Simulation summary

| Crystal | Space group | Functional | Remark | Result | observed |
|---|---|---|---|---|---|
| Th3P4-type Hf3N4 | - | DFT (r2SCAN) | - | formation energy -1.79 eV/atom | - |
| AgAl15O24 | R3 | hybrid DFT (HSE06) | - | calculated band gap 2.39 eV | - |
| Sc12Ir3Br16 | P-1 | r²SCAN+rVV10 | - | states at the Fermi level 0.28 per eV per atom | - |
| tetradymite-type Sb2Te2Se | - | r²SCAN+rVV10 | - | calculated band gap 0.19 eV | band gap = 0.34 eV (296 K, optical transmission) |
| amorphous silicon aluminum boron oxynitride (Si0.7Al0.24B0.06O0.442N0.939) | - | r²SCAN+rVV10 | a learned potential made the glass | density 2.92 g/cm³ | - |
| Ir3Ni | R-3m | DFT (LDA) | - | calculated band gap 0.00 eV | - |
| Li4Sr3As4 | Immm | DFT (r2SCAN) | - | nearest neighbours (As–As) 2.50 Å; nearest neighbours (Li–As) 2.70 Å; nearest neighbours (Sr–As) 3.18 Å; nearest neighbours (Li–Sr) 3.19 Å | - |
| Fe2O(CO3)2 | C2/c | r²SCAN+U+rVV10 | - | energy above hull 85 meV/atom; density 3.05 g/cm³ | - |